Task: estimate the DFT (r2SCAN) result for HfMnAu4 (space group P4/mmm).
Answer: DOS at EF 0.34 per eV per atom

Task: estimate the DFT (r2SCAN) result for B1 Co3 Sn1 (space group #221).
Answer: Fermi-level DOS projected onto Co 3d orbitals (per eV per Co atom) 0.52, Fermi-level DOS projected onto Sn 5s orbitals (per eV per Sn atom) 0.027, Fermi-level DOS projected onto Sn 5p orbitals (per eV per Sn atom) 0.14 and Fermi-level DOS projected onto B 2p orbitals (per eV per B atom) 0.15

Task: estimate the r²SCAN+rVV10 result for Ba3AlP3 (space group P21/c).
Answer: per-atom electron population of the occupied Ba(5p) states 6.0, barium 5p band centre (filled states only, valence band top at zero) -12.88 eV, per-atom electron population of the occupied Al(3p) states 2.0, per-atom electron population of the occupied P(3p) states 4.7 and phosphorus 3p band centre (filled states only, valence band top at zero) -1.16 eV

Task: estimate the r²SCAN+D3(BJ) result for 1T-TaSe2 (space group P-3m1).
Answer: V/N 22.0 A^3/atom
Experiment gives TaSe2 (P63/mmc) a volume of 21.58 Å³/atom (diffraction).